Computed values

r2SCAN+U predicts that TlGaUBr6 (space group P-31c) has an E_form of -1.2 eV atom⁻¹.

DFT (r2SCAN) gives Ca2ZrPt3Ge4 (space group P-4m2) an E_form of -0.8 eV atom⁻¹.

DFT-LDA gives AgPtO2 (space group P2/m) an E_form of -0.6 eV atom⁻¹.

optB86b-vdW predicts that Al3Pt2 (space group P-3m1) has an E_form of -1.0 eV atom⁻¹. Experimentally, Al3Pt2 (P-3m1) has a formation enthalpy of -475 kJ/mol (quoted from the de Boer and Pretorius compilations).

DFT (PBEsol) predicts that Sr2N2Cl (space group C2/c) has an E_form of -1.3 eV atom⁻¹.

r2SCAN+rVV10 gives SrB2O(OH)6·2H2O (space group P-1) an E_form of -1.7 eV atom⁻¹.

TM predicts that MgY2S3 (space group P-3m1) has an E_form of -1.9 eV atom⁻¹.

r2SCAN+U gives BaMo4O16P2 (space group I-42m) an E_form of -2.3 eV atom⁻¹.

r2SCAN+D3(BJ) predicts that Pt4SnSe10 (space group P-3m1) has an E_form of -0.4 eV atom⁻¹.

r2SCAN+rVV10 gives Ac2SnCl2 (space group P-3m1) an E_form of -2.0 eV atom⁻¹.

DFT (r2SCAN) predicts that Y4Pt2O (space group P21/m) has an E_form of -1.7 eV atom⁻¹.

PET-OMat-S (machine-learned potential) gives WPdNi6 (space group P4/mmm) an E_form of 0.0 eV atom⁻¹.